Simulation summary

Q: What does r²SCAN give for Cu5AlGe (P4/mmm)?
A: The G is 43.1 GPa, the Young's modulus E is 116 GPa, the negative ratio of transverse to axial strain is 0.35, the mass density is 7.47 g/cm³, the inverse volume compressibility is 131 GPa and the Ranganathan–Ostoja-Starzewski anisotropy index is 2.6.

Q: What does r²SCAN give for L12 CoPt3?
A: The G is 97 GPa and the Young's modulus E is 257 GPa.

Task: estimate the r2SCAN+rVV10 result for Y5Si2Bi2 (Cmce).
Answer: G 37 GPa and Young's modulus E 94 GPa

Task: estimate the r²SCAN result for Sn5SeS4 (Ama2, no. 40).
Answer: G 14 GPa and Young's modulus E 34 GPa

Q: What does r2SCAN+D4 give for Pt3Se4 (R-3m, no. 166)?
A: The G is 34 GPa and the Young's modulus E is 87 GPa.

Task: estimate the r²SCAN result for Hf2ZnN (Cmcm, no. 63).
Answer: G 107 GPa, Young's modulus E 265 GPa, negative ratio of transverse to axial strain 0.23, mass density 12.1 g/cm³, inverse volume compressibility 163 GPa and Ranganathan–Ostoja-Starzewski anisotropy index 0.18

Task: estimate the r²SCAN result for V15OsB16 (P-4m2).
Answer: G 238 GPa and Young's modulus E 562 GPa

Task: estimate the r²SCAN result for Zr3CoGa5 (P-62m).
Answer: G 86.3 GPa, Young's modulus E 213 GPa, negative ratio of transverse to axial strain 0.23, mass density 7.56 g/cm³, inverse volume compressibility 132 GPa and Ranganathan–Ostoja-Starzewski anisotropy index 0.37

Task: estimate the r²SCAN result for Hf2Ti3Co2Pd13 (P4/mmm, no. 123).
Answer: G 94 GPa and Young's modulus E 243 GPa

Task: estimate the r²SCAN result for TaNb2Mn8Al (P3m1, no. 156).
Answer: G 93.4 GPa, Young's modulus E 213 GPa, negative ratio of transverse to axial strain 0.14, mass density 8.16 g/cm³, inverse volume compressibility 97.7 GPa and Ranganathan–Ostoja-Starzewski anisotropy index 0.07

Task: estimate the r2SCAN+rVV10 result for ThCr2Si2-type BaNi2As2.
Answer: G 30 GPa and Young's modulus E 80 GPa

Q: What does r²SCAN give for HfTiCu2Ge4 (P4mm, no. 99)?
A: The G is 76.7 GPa, the Young's modulus E is 192 GPa, the negative ratio of transverse to axial strain is 0.25, the mass density is 8.62 g/cm³, the inverse volume compressibility is 128 GPa and the Ranganathan–Ostoja-Starzewski anisotropy index is 0.28.

Q: What does r²SCAN give for Mg2ZnF6 (P-3m1)?
A: The G is 40.6 GPa, the Young's modulus E is 104 GPa, the negative ratio of transverse to axial strain is 0.28, the mass density is 3.75 g/cm³, the inverse volume compressibility is 73.4 GPa and the Ranganathan–Ostoja-Starzewski anisotropy index is 0.58.

Q: What does r²SCAN give for Ca2Rh2In (Immm)?
A: The G is 32.6 GPa, the Young's modulus E is 85.9 GPa, the negative ratio of transverse to axial strain is 0.32, the mass density is 6.07 g/cm³, the inverse volume compressibility is 74.3 GPa and the Ranganathan–Ostoja-Starzewski anisotropy index is 0.73.

Task: estimate the r²SCAN result for MgCu4Ag (F-43m, no. 216).
Answer: G 46.5 GPa, Young's modulus E 123 GPa, negative ratio of transverse to axial strain 0.33, mass density 7.81 g/cm³, inverse volume compressibility 119 GPa and Ranganathan–Ostoja-Starzewski anisotropy index 0.14

Task: estimate the r²SCAN result for ErZnAsO (P4/nmm).
Answer: G 40 GPa and Young's modulus E 104 GPa

Q: What does r2SCAN+rVV10 give for BiScCrO7 (P-3, no. 147)?
A: The G is 27 GPa and the Young's modulus E is 69 GPa.

Task: estimate the r²SCAN result for Mg2FeH6 (Fm-3m, no. 225).
Answer: G 67.0 GPa, Young's modulus E 159 GPa, negative ratio of transverse to axial strain 0.19, mass density 2.85 g/cm³, inverse volume compressibility 85.1 GPa and Ranganathan–Ostoja-Starzewski anisotropy index 0.02
In the lab, Mg2FeH6 (Fm-3m) shows a density of 2.74 g/cm³ and a bulk modulus of 75.4 GPa (powder, high-pressure synchrotron X-ray diffraction).

Q: What does r²SCAN give for FeGe (Cmcm)?
A: The G is 51 GPa and the Young's modulus E is 132 GPa.

Q: What does r²SCAN give for La2CoGa6 (Fm-3m, no. 225)?
A: The G is 42.8 GPa, the Young's modulus E is 108 GPa, the negative ratio of transverse to axial strain is 0.27, the mass density is 7.15 g/cm³, the inverse volume compressibility is 77.2 GPa and the Ranganathan–Ostoja-Starzewski anisotropy index is 0.59.

Task: estimate the r²SCAN result for SrCu4AsP2 (P4/mmm).
Answer: G 45.0 GPa, Young's modulus E 117 GPa, negative ratio of transverse to axial strain 0.30, mass density 6.22 g/cm³, inverse volume compressibility 98.5 GPa and Ranganathan–Ostoja-Starzewski anisotropy index 0.58

Q: What does PBEsol give for Li4C4Sb (P2_1/m, no. 11)?
A: The G is 48 GPa and the Young's modulus E is 121 GPa.

Q: What does r2SCAN+U give for CdV2(P2O7)2 (P-1)?
A: The G is 44.8 GPa, the Young's modulus E is 114 GPa, the negative ratio of transverse to axial strain is 0.28, the mass density is 3.73 g/cm³, the inverse volume compressibility is 74.2 GPa and the Ranganathan–Ostoja-Starzewski anisotropy index is 2.1.

Task: estimate the r²SCAN result for Ti4AsTe5 (C2/m, no. 12).
Answer: G 36.3 GPa, Young's modulus E 88.7 GPa, negative ratio of transverse to axial strain 0.22, mass density 6.16 g/cm³, inverse volume compressibility 53.0 GPa and Ranganathan–Ostoja-Starzewski anisotropy index 0.23